crystal  symmetry  case  functional  result  measured
hexagonal Au2HgSn3  No. 193  -  r2SCAN+rVV10  share of sunlight that a flat surface absorbs 21 %; plasmonic quality −ε1/ε2 at 633 nm 0.99; reflectance at 633 nm 78 %; transmittance of daylight through a film 10 nm thick 17 %; contrast of the reflectance between polarisations at 633 nm 2 points; mean ε2 of the transitions between bands from 800 to 2500 nm 54.5  -
orthorhombic LaNi4Ga  No. 65  -  DFT-r2SCAN  volume 14.6 Å³ per atom  -
orthorhombic Mg3SeTe2  No. 44  -  DFT-PBEsol  static dielectric constant 7.8  -
rhombohedral LaIr2Al  No. 166  -  PBEsol with the coupling to phonons  Sommerfeld coefficient γ 6.19 mJ/(mol K²)  -
trigonal Eu3SnI2  No. 164  -  r2SCAN+rVV10  largest atomic moment 7.00 μB; magnetisation 0.00 T; size of the spin polarisation at Fermi level 0.0 %; lead of parallel spins over the best other order -16 meV per magnetic atom  -
cubic ScCl3  No. 221  -  DFT-r2SCAN  volume 30.6 Å³ per atom  ScCl3 (R-3): volume = 26.11 Å³/atom (293 K, diffraction)
monoclinic BiSb3Se3Te3  No. 8  2D form, 1L  PBE+D3(BJ)  cleavage energy 0.43 J/m²  -
NaMo6S8  P-1  -  DFT-r2SCAN  density 4.77 g/cm³; energy above competing phases 57 meV/atom; cohesive energy 4.74 eV/atom; states at Fermi level 0.40 per eV per atom  -
GeSi2  P3m1  -2% uniaxial strain along [0001]  Tersoff (force field)  lowest optical phonon at the zone centre (negative if imaginary) 103.2 cm⁻¹  -
trigonal Hg3TaF6  No. 162  -  DFT-r2SCAN  width of the clear window above the lowest plasmon 2.94 eV; width of the hyperbolic range of photon energy 3.32 eV; chroma C* 4; lightness L* 85; redness a* -1; yellowness b* 4  -
KIO  Cmcm  -  r2SCAN+rVV10  magnetic moment 0.00 μB per atom  -
tetragonal Hg2GeSe4  No. 82  -  DFT-HSE06  calculated band gap 1.26 eV  band gap = 1.17 eV (powder, UV-vis diffuse reflectance)
CsCl-type RhIn  Pm-3m  -  DFT-PBE  formation energy -0.39 eV per atom  -
rhombohedral Li2ZrTeO6  No. 146  -  DFT-HSE06  calculated least direct gap 5.27 eV  -
tetragonal InAlP2  No. 115  +1.6% (100) biaxial strain  DFT-PBEsol  calculated smallest direct gap 1.391 eV  Al0.5In0.5P (alloy, F-43m): smallest direct gap = 2.61 eV (film, 6e+17 carriers per cm³, p-type cladding layer in laser structure, photoreflectance)
trigonal Hf2ZrCN2  No. 164  -  DFT-r2SCAN  lowest optical phonon at the zone centre (negative if imaginary) 117.0 cm⁻¹  -
rhombohedral LiBi2O3(IO3)  No. 146  -  r2SCAN+rVV10  volume 16.1 Å³ per atom  -
rhombohedral CoHf(BO3)2  No. 148  -  r2SCAN+U  largest atomic moment 2.66 μB; magnetisation 0.00 T; lead of parallel spins over the best other order -1 meV per magnetic atom  -
orthorhombic BaBe4O5  No. 42  -  DFT-r2SCAN  shear modulus 61 GPa; Young's modulus 158 GPa  -
hexagonal graphite (C)  -  under +1.5% shear between [1-100] and [11-20]  rev-vdW-DF2  energy relative to the unstrained cell 2.310 meV/atom; shear stress 6.053 GPa  -
trigonal TlInMo2O8  No. 164  -  DFT-r2SCAN  density 4.80 g/cm³; energy above competing phases 13 meV/atom; cohesive energy 5.15 eV/atom  -
zinc blende CdS  -  P = 0.5 GPa  DFT-PBEsol  lattice constant a 5.802 Å; density 4.913 g/cm³; mean distance to the nearest neighbour 2.512 Å; shortest distance from S to its first shell of neighbours 2.512 Å; longest distance from S to its first shell of neighbours 2.512 Å; change in volume -0.769 %  CdS (cubic, F-43m) at ambient pressure: density = 4.82 g/cm³; CdS (β (cubic), F-43m) at ambient pressure: a = 5.818 Å
cubic Y4Bi3As  No. 221  -  PET-OMAD-S (machine-learned potential)  transverse speed of sound in a polycrystal 2.176 km/s; elastic Debye temperature 235.1 K  -
Gd2MnTiO6  P21/c  -  DFT-PBE  density 7.04 g/cm³; energy above competing phases 46 meV/atom; cohesive energy 6.48 eV/atom  -